First-principles data

LuAsO4 (No. 141), on the lattice of LuVO4
functional: PBEsol
remark: doubtful
hole mass (harmonic mean over directions): 3.207 m_e

GaAlP2 (P-4m2)
functional: PBEsol
hole mass (harmonic mean over directions): 0.274 m_e
shear modulus (Hill average): 49.21 GPa
Young's modulus (Hill average): 123.9 GPa
elastic constant C11: 160.7 GPa
elastic constant C12: 33.45 GPa

GaBNP (No. 156)
functional: r2SCAN
hole mass (harmonic mean over directions): 0.383 m_e

CaMg2As2 (P-3m1)
functional: PBE
hole mass (harmonic mean over directions): 0.237 m_e

ZnHgS2 (P-4m2), on the lattice of CdHgS2
functional: PBEsol+D3(BJ)
hole mass (harmonic mean over directions): 0.122 m_e

wurtzite InP
functional: GLLB-SC
hole mass (harmonic mean over directions): 0.233 m_e
observed: InP (P63mc): hole mass 0.25 m_e (nanostructure, in the basal plane, magneto-photoluminescence up to 29 T)

stishovite (SiO2)
functional: PBEsol
hole mass (harmonic mean over directions): 1.228 m_e

frankdicksonite (BaF2), at 5 GPa
functional: LDA (VWN)
remark: doubtful
hole mass (harmonic mean over directions): 3.054 m_e

B1 CaSe, -3% biaxial strain in the (001) plane
functional: PBE
hole mass (harmonic mean over directions): 0.374 m_e

NaSbF6 (Fm-3m), at 1.5 GPa
functional: r2SCAN
remark: doubtful
hole mass (harmonic mean over directions): 4.349 m_e

ZnSe, -1.5% biaxial strain in the (001) plane
functional: PBE
hole mass (harmonic mean over directions): 0.222 m_e
energy relative to the unstrained cell: 2.826 meV/atom
mean in-plane stress, positive in tension: -1.164 GPa
observed: unstrained ZnSe (zincblende, F-43m): hole mass 0.6 m_e

Al3P2N (Imm2)
functional: LDA
remark: doubtful: the gap is so narrow that the bands may be inverted
hole mass (harmonic mean over directions): 0.494 m_e

Ga4AlPAs4 (I-4m2)
functional: PBE+D3(BJ)
hole mass (harmonic mean over directions): 0.142 m_e

Ca2AsCl (No. 166)
functional: PBEsol
hole mass (harmonic mean over directions): 0.561 m_e
shear modulus (Hill average): 20.77 GPa
Young's modulus (Hill average): 52.19 GPa
elastic constant C11: 73.11 GPa
elastic constant C12: 24.68 GPa

ZnCdMgTe3 (No. 156)
functional: PBEsol
hole mass (harmonic mean over directions): 0.230 m_e
shear modulus (Hill average): 15.14 GPa
Young's modulus (Hill average): 40.52 GPa
elastic constant C11: 65.29 GPa
elastic constant C12: 30.90 GPa

ilmenite-type SnMgO3, at 2.5 GPa
functional: PBE
hole mass (harmonic mean over directions): 2.026 m_e